| compound | symmetry | experiment | theory | remark | result |
|---|---|---|---|---|---|
| HgBF4 | C2/m | - | hybrid DFT (HSE06) | - | calculated smallest direct band-gap energy E_g,dir 4.79 eV; volumetric mass density 5.10 g/cm^3; energy above the convex hull of competing phases -41 meV/atom |
| ordered ZnTe₀.₅S₀.₅ | I4̄2d | ZnTe0.5S0.5 (alloy): band gap 2.36 eV | hybrid DFT (HSE06) | - | calculated smallest direct band-gap energy E_g,dir 2.51 eV; calculated band gap with SOC 2.37 eV |
| dolomite-type BaTi(BO3)2 | R-3 | - | hybrid DFT (HSE06) | - | calculated smallest direct band-gap energy E_g,dir 4.23 eV |
| K₂NaAlH₆ | Fm3̄m | - | hybrid DFT (HSE06) | - | calculated smallest direct band-gap energy E_g,dir 3.96 eV |
| Na2BiCuCl6 | R3 | - | hybrid DFT (HSE06) | - | calculated smallest direct band-gap energy E_g,dir 3.76 eV |
| AgInS₂ | R3̄m | AgInS2 (chalcopyrite, I-42d): band gap 1.87 eV (direct), density 5 g/cm³ (low-temperature form) | hybrid DFT (HSE06) | - | calculated smallest direct band-gap energy E_g,dir 1.04 eV; volumetric mass density 5.93 g/cm^3; energy above the convex hull of competing phases 92 meV/atom |
| YPdSb | F4̄3m | - | HSE06+D3 | - | calculated smallest direct band-gap energy E_g,dir 1.44 eV; volumetric mass density 7.85 g/cm^3; energy above the convex hull of competing phases -137 meV/atom |
| MgB₂C₂ | Cmce | - | hybrid DFT (HSE06) | - | calculated smallest direct band-gap energy E_g,dir 1.99 eV; volumetric mass density 2.45 g/cm^3; energy above the convex hull of competing phases -86 meV/atom |
| Ba3SiO5 | I4/mcm | - | hybrid DFT (HSE06) | - | calculated smallest direct band-gap energy E_g,dir 5.04 eV |
| CdI | P-3m1 | - | r2SCAN+rVV10 | - | calculated smallest direct band-gap energy E_g,dir 2.17 eV |
| NiAs-type MgSe | - | MgSe (phase not stated): density 4.21 g/cm³; MgSe (zincblende, F-43m): band gap 4.0 eV | hybrid DFT (HSE06) | - | calculated smallest direct band-gap energy E_g,dir 3.39 eV; volumetric mass density 4.17 g/cm^3; energy above the convex hull of competing phases 24 meV/atom |
| NaFe₂O₂N | Cm | - | DFT (r2SCAN) | - | calculated smallest direct band-gap energy E_g,dir 1.19 eV |
| Ba5PbP2 | C2/c | - | hybrid DFT (HSE06) | - | calculated smallest direct band-gap energy E_g,dir 0.55 eV |
| TiO2 | P21/c | TiO2 (anatase, I41/amd): smallest direct gap 3.5 eV | hybrid DFT (HSE06) | - | calculated smallest direct band-gap energy E_g,dir 3.92 eV |
| fergusonite TbNbO₄ | - | - | hybrid DFT (HSE06) | 4f levels left out | calculated smallest direct band-gap energy E_g,dir 5.38 eV |
| InAl₂N₃ | Cmc2₁ | - | hybrid DFT (HSE06) | - | calculated smallest direct band-gap energy E_g,dir 3.54 eV |
| LiLuOF₂ | P2₁/c | - | hybrid DFT (HSE06) | - | calculated smallest direct band-gap energy E_g,dir 6.65 eV |
| Bi3TeBr7 | P3 | - | HSE06+D3 | - | calculated smallest direct band-gap energy E_g,dir 2.09 eV; volumetric mass density 5.82 g/cm^3; energy above the convex hull of competing phases 8 meV/atom |
| NaCaScBr₆ | P312 | - | hybrid DFT (HSE06) | - | calculated smallest direct band-gap energy E_g,dir 4.61 eV |
| KMgBi | P4/nmm | band gap 0.02 eV (single crystal, 5.2 K, scanning tunnelling spectroscopy) | HSEsol | - | calculated smallest direct band-gap energy E_g,dir 1.02 eV; calculated band gap with SOC 0.41 eV; volumetric mass density 4.60 g/cm^3; energy above the convex hull of competing phases -148 meV/atom |
| NaCdAs | Pnma | - | HSE06+D3 | - | calculated smallest direct band-gap energy E_g,dir 0.42 eV; volumetric mass density 5.49 g/cm^3 |
| K₂ZrMoN₄ | I4̄ | - | DFT (r2SCAN) | - | calculated smallest direct band-gap energy E_g,dir 2.52 eV |
| 3R-AgScO₂ | - | - | r2SCANh | - | calculated smallest direct band-gap energy E_g,dir 4.01 eV; volumetric mass density 5.59 g/cm^3; energy above the convex hull of competing phases -32 meV/atom |
| Lu₃Ag₂AuO₆ | C2/m | - | hybrid DFT (HSE06) | - | calculated smallest direct band-gap energy E_g,dir 3.68 eV |